Measurements on unstrained Ru2TiSi (Fm-3m) find a band gap of 0.24 eV (polycrystal). Calculations on Ru<sub>2</sub>TiSi in #225 (uniaxial [110] strain of +1%) with GGA-PBEsol yield a computed band gap of 0.00 eV.

Calculations on SnHgAg<sub>2</sub>F<sub>8</sub> in #10 with HSE06 yield a computed band gap of 2.65 eV.

In experiments on Zn2NCl (Pna21), the band gap is 3.21 eV. With GW (G0W0 from r2SCAN), we obtain for Zn<sub>2</sub>NCl in #33 (start: r²SCAN) a computed band gap of 4.00 eV.

Calculations on Pb<sub>5</sub>Ge<sub>4</sub>Si<sub>7</sub> in #6 with GGA-PBEsol yield a computed band gap of 0.00 eV.

With LDA (VWN), we obtain for PbCu<sub>6</sub> in #166 a computed band gap of 0.00 eV.

Calculations on RbCs<sub>3</sub>Se<sub>2</sub> in #115 with AK13 yield a computed band gap of 4.85 eV.

With r2SCAN+rVV10, we obtain for NpGe<sub>2</sub>F<sub>8</sub> in #12 a computed band gap of 1.52 eV.

Experiment gives Ga2Te3 (sphalerite, F-43m) a band gap of 1.35 eV (298 K). With HSE06, we obtain for Ga<sub>2</sub>Te<sub>3</sub> in #9 a computed band gap of 1.36 eV.